* PdTe2 [P-3m1], at 3 GPa: DFT (PBEsol) average volume per atom 23.0 Å³/atom; vs expt.: PdTe2 (P-3m1) at ambient pressure: volume 23.90 Å³/atom (113 K, diffraction)